Task: estimate the r2SCAN+rVV10 result for niobium selenide (Nb₅Se₂) (I4/mmm).
Answer: average volume per atom 18.9 Å^3/atom

Q: What does r2SCAN give for calcium silver silicide (Ca₃Ag₂Si) (P4/mmm)?
A: The average volume per atom is 24.2 Å^3/atom.

Experimentally, unstrained MgGeO3 (C2/c) has a volume of 10.88 Å³/atom (293 K, diffraction).
Q: What does LAK give for CaIrO3-type MgGeO₃ (+0.5% biaxial strain in the (001) plane)?
A: The average volume per atom is 9.4 Å^3/atom.

Task: estimate the vdW-DF3-opt1 result for the Zr-Ir-Zn compound ZrIr₂Zn (P4/mmm).
Answer: average volume per atom 15.4 Å^3/atom

Q: What does r2SCAN give for chromium iron arsenide (Cr₃FeAs₄) (Pm) (no spin)?
A: The average volume per atom is 13.8 Å^3/atom.

Task: estimate the r2SCAN+rVV10 result for Na₂BaGeTe₄ (I4̄2m).
Answer: average volume per atom 32.2 Å^3/atom

Q: What does r2SCAN give for orthorhombic GdNiO₃?
A: The average volume per atom is 10.7 Å^3/atom.

Task: estimate the PBEsol result for CdSnAs2 (Cm) (remark: doubtful: it relaxed to a cell whose proportions differ from the given one's by over 8%).
Answer: average volume per atom 28.2 Å^3/atom

Task: estimate the r2SCAN result for lanthanum palladium aluminum silicide (La₂Pd₄Al₃Si) (P4̄m2).
Answer: average volume per atom 19.4 Å^3/atom

Q: What does LDA give for the W-Ir-Pt compound W₂IrPt (Cmmm)?
A: The average volume per atom is 14.6 Å^3/atom.

Q: What does r2SCAN give for vanadium germanide (VGe) (P2₁3)?
A: The average volume per atom is 14.2 Å^3/atom.

In experiments on CaMoO4 (I41/a), the volume is 12.99 Å³/atom (298 K, diffraction).
Q: What does PBEsol give for calcium molybdenum oxide (CaMoO₄) (P4/nbm)?
A: The average volume per atom is 12.6 Å^3/atom.

Task: estimate the r2SCAN result for PuAgGa (P-6m2).
Answer: average volume per atom 20.6 Å^3/atom

Q: What does MACE-MPA-0 (machine-learned potential) give for Co2Si3Ge (Pn-3m)?
A: The average volume per atom is 13.5 Å^3/atom.

Q: What does r2SCAN give for the Gd-Ni-In compound GdNi₉In₂ (P4/mbm)?
A: The average volume per atom is 13.4 Å^3/atom.

Q: What does r2SCAN give for potassium ruthenium fluoride (K₂RuF₈) (C2/m)?
A: The average volume per atom is 17.8 Å^3/atom.

Q: What does r2SCAN+U give for Ra₂CuTeO₆ (C2/m)?
A: The average volume per atom is 14.9 Å^3/atom.

Task: estimate the r2SCAN+rVV10 result for Mo₂SSeTe₂ (P3m1).
Answer: average volume per atom 22.3 Å^3/atom

Task: estimate the r2SCAN+SOC result for Ba2ZnCd3Ge4 (C222).
Answer: average volume per atom 24.2 Å^3/atom

Task: estimate the HSE06 result for Ca2Pt5AuAl4 (Cmmm).
Answer: average volume per atom 17.9 Å^3/atom

Task: estimate the r2SCAN result for CdHg₇S₅Se₃ (P3m1).
Answer: average volume per atom 27.4 Å^3/atom

Q: What does r2SCAN+D4 give for Sc₆AsTe₇I₇ (R32)?
A: The average volume per atom is 35.3 Å^3/atom.

Task: estimate the PBEsol result for the Ta-Ti-V-Ag compound Ta₆TiV₃Ag₂ (I4mm).
Answer: average volume per atom 16.3 Å^3/atom

Q: What does r2SCAN give for LaFeSiN (P4/nmm)?
A: The average volume per atom is 15.6 Å^3/atom.

Q: What does r2SCAN give for SnP₄O₁₁ (Cmce)?
A: The average volume per atom is 15.5 Å^3/atom.

Task: estimate the r2SCAN result for the Ti-Mo-Ni compound Ti₃Mo₂Ni (P4/mmm).
Answer: average volume per atom 15.0 Å^3/atom

Q: What does r2SCAN+rVV10 give for calcium ruthenium germanide (Ca₂RuGe₂) (C2/m)?
A: The average volume per atom is 21.4 Å^3/atom.

Q: What does r2SCAN give for VMnFeSi (F-43m)?
A: The average volume per atom is 10.9 Å^3/atom.

Measurements on C8H7BrO2 (P-1) at ambient pressure find a volume of 10.70 Å³/atom (173 K, diffraction).
Task: estimate the HSE06+D3(BJ) result for C₈H₇BrO₂ (P1̄) (at 8 GPa) (remark: doubtful: the cell isn't fully relaxed).
Answer: average volume per atom 8.0 Å^3/atom

Task: estimate the r2SCAN result for palladium tin phosphide (Pd₃Sn₂P) (Cmc2₁).
Answer: average volume per atom 18.2 Å^3/atom

Task: estimate the PET-MAD-S 1.6 (machine-learned potential) result for Sn3Si3C8 (R3m) (at 6 GPa).
Answer: average volume per atom 11.8 Å^3/atom

Task: estimate the r2SCAN+rVV10 result for Y₆Te₅Se (C2/m).
Answer: average volume per atom 28.2 Å^3/atom